Simulation summary

MACE-MPA-0 (machine-learned potential) run on Ga₃P₂As (space group I4̄m2) finished: volume = 21.8 A^3/atom
r2SCAN run on Cd₂Ge₂As₃P (space group C2) finished: volume = 24.5 A^3/atom
LDA run on alpha-SnS (space group Pnma), at 1.5 GPa finished: volume = 22.0 A^3/atom [measured: SnS (Pnma) at ambient pressure: volume = 24.19 Å³/atom (diffraction)]
HSE06 run on Zn₂KBO₃Br₂ (space group R32) finished: volume = 22.9 A^3/atom
r2SCAN+rVV10 run on GaGe₂Sb (space group I4̄2d) finished: volume = 25.7 A^3/atom
MS2 run on AlNb₂C MAX phase finished: volume = 14.4 A^3/atom
r2SCAN run on TeO2 (space group Fdd2), +2% uniaxial strain along [010] finished: volume = 15.9 A^3/atom [measured: unstrained TeO2 (P41212): volume = 14.70 Å³/atom (diffraction)]
r2SCAN run on Ta₄Zr (space group I4/m) finished: volume = 19.0 A^3/atom